Simulation summary

We ran PW91 on a (110) film of InP (indium monophosphide) (around 8 Å in thickness) and found that its valence band maximum below the vacuum level is 5.26 eV. When the (10-11) surface of trigonal magnesium zinc fluoride MgZn2F6 (P-31m, no. 162) is calculated with HSE06, with the vacuum from r²SCAN+rVV10, the surface ionization energy (HSE06) is 10.42 eV and the EA (HSE06, most stable surface) is 3.31 eV. When monoclinic Cd3TeO6 (tricadmium tellurate) (P2_1/c, no. 14) is calculated with DD-r²SCANH with spin-orbit coupling, the computed energy band gap is 3.33 eV. When the (211) surface of Au2Hg2Pb (I4/mmm) is calculated with r²SCAN, the E_surf is 0.34 J m-2. When trigonal BaGaO(BO3) (P3, no. 143) is calculated with r²SCAN, the formation energy is -2.62 eV/atom. When tetragonal europium hafnium oxide EuHfO3 (I4/mcm, no. 140) is calculated with r²SCAN+U, with Eu²⁺ and U = 5 eV, the Eg (r2SCAN+U, 4f electrons included) is 2.55 eV. When Mg2Zn3O5 (Imm2) (+2.4% biaxial strain in the (010) plane) is calculated with rigid-ion Morse (force field), the strain-induced change in total energy is 9.103 meV per atom and the mean in-plane stress σ∥ (positive = tensile) is 5.176 GPa. We ran r²SCAN on trigonal TlBa2SbO6 (P-3m1, no. 164) and found that its formation energy is -2.07 eV/atom. When Li (Im-3m) (+0.8% biaxial strain in the (001) plane) is calculated with rev-vdW-DF2, the density of electronic states g(E) within roughly 0.2 eV on either side of the Fermi level is 0.481 states/eV per atom, the ⟨vF⟩ is 8.350 10⁵ m/s, the Drude ħω_p (rms average over x, y and z) is 6.712 eV, the intraband plasma frequency ωp (E ∥ ab) is 6.698 eV, the c-axis unscreened plasma energy is 6.741 eV and the ⟨ρλ⟩ (orientational average) is 9.419 10⁻¹⁶ Ω m². Measurements on unstrained Li (Im-3m) find a plasma energy of 6.4 eV (Drude fit to optical data) and a plasma energy of 6.4 eV (by fitting optical data). We ran GGA-PBE on the (11-20) surface of rhombohedral lithium magnesium tin germanide Li2MgSnGe2 (R3m, no. 160) (6.8-Å-thick slab) and found that its E_surf is 0.57 J m-2. When tetragonal sodium copper selenide NaCu3Se2 (P4/nmm, no. 129) is calculated with HSE06, the computed smallest direct band-gap energy Eg,dir is 0.47 eV, the density ρ is 5.75 g/cm³ and the energy above the convex hull of competing phases is 38 meV per atom. When a sheet of SnS2 (stannic sulfide) (2L, θ = 0°, S aligned over a deeper S atom) is calculated with MACE-MPA-0+D3(BJ) (machine-learned potential), the binding energy per unit area between the two layers is 0.402 J m-2. We ran r²SCAN on Li2Ga3 (R-3m) and found that its magnetic moment is 0.00 μ_B/atom. We ran GGA-PBEsol on hexagonal Li-Pt compound LiPt (P-6m2, no. 187) and found that its phonon contribution to the basal-plane electrical resistivity at 300 K is 3.248 μΩ cm, its e-ph resistivity at 300 K (I ∥ c) is 11.83 μΩ cm, its electron-phonon coupling constant λ is 0.188 and its electronic mean free path at T = 300 K is 25.16 nm. We ran GGA-PBE on a neutral V_S center in a sheet of GaS (gallium monosulfide) (supercell size: 36 atoms) and found that its valence band maximum below the vacuum level is 5.80 eV. We ran GGA-PBE on hexagonal Ce-Ni-In compound CeNi6In3 (P6/mmm, no. 191) and found that its cell volume per atom is 16.1 Å³ per atom. We ran r²SCAN+rVV10 on hexagonal sodium vanadium antimonide NaVSb2 (P-6m2, no. 187) and found that its magnetic moment is 0.07 μ_B/atom. We ran r²SCAN on cubic La-Rh-Bi compound LaRhBi (F-43m, no. 216) and found that its cell volume per atom is 26.9 Å³ per atom. When LiMgN (F-43m) is calculated with PET-OMAD-S (machine-learned potential), the longitudinal sound speed in the polycrystalline material is 9.300 km/s, the polycrystalline shear wave velocity is 5.779 km/s and the θD from elastic constants is 873.1 K. When antiperovskite Sr3SbN (Pm-3m, no. 221) is calculated with HSE06, the magnetic moment is 0.00 μ_B/atom. We ran PET-OMat-S (machine-learned potential) on the (110) surface of tetragonal Ni-Cu-Al compound NiCuAl2 (P4/mmm, no. 123) (10.2-Å-thick slab) and found that its E_surf is 1.26 J m-2. We ran r²SCAN+rVV10 on Ba2CdTeO6 (Fm-3m) and found that its mh* along the heaviest direction is 2.46 m_0, its energy separation between the highest and second-highest valence bands at the VBM k-point is 0.00 eV, its smallest vertical energy difference between the electron band and the next band near the CB edge is 3.45 eV, its smallest separation ΔE_min to the next band for near-edge hole states is 0.00 eV, its magnitude of the exchange splitting of the conduction band edge is 0.00 eV and its energy separation between the VBM and the opposite-spin valence band edge is 0.00 eV. When a sheet of rhombohedral ordered In0.5Ga0.5Se (R3m, no. 160) (3L) is calculated with PBE+D3(BJ), the cleavage energy Ecl is 0.31 J m-2. We ran HSE06@PBE on the (110) surface of tetragonal Ba3ZnP2S (P4/mmm, no. 123) (13.2-Å-thick slab) and found that its computed minimum vertical band gap is 1.091 eV. We ran r²SCAN+rVV10 on Mg2CdP2 (P3m1) and found that its cell volume per atom is 19.8 Å³ per atom. We ran r²SCAN on the (100) surface of tetragonal thorium silicide Th3Si2 (P4/mbm, no. 127) and found that its E_vac − EF is 2.92 eV. When cubic La4OTe4 (P-43m, no. 215) is calculated with r²SCAN+rVV10, the cell volume per atom is 30.5 Å³ per atom. We ran PET-OMat-S (machine-learned potential) on rhombohedral La-Y compound LaY (R-3m, no. 166) and found that its bulk modulus B0 is 30 GPa. When rhombohedral thallium dysprosium selenide TlDySe2 (R-3m, no. 166) is calculated with r²SCAN+rVV10, the density ρ is 7.65 g/cm³ and the energy above the convex hull of competing phases is -58 meV per atom. Experiment gives it a density of 7.44 g/cm³ (α-NaFeO2 type, X-ray). When tetragonal lithium silver fluoride LiAgF4 (I4/mcm, no. 140) is calculated with r²SCAN, the magnetic moment is 0.00 μ_B/atom. We ran GGA-PBE on CaCdC2O6 (R-3) (on the lattice of CaMgC2O6) and found that its effective mass of electrons is 1.08 m_0. We ran r²SCAN on orthorhombic Y-Mn-Os compound YMnOs (Imma, no. 74) and found that its formation energy is -0.28 eV/atom.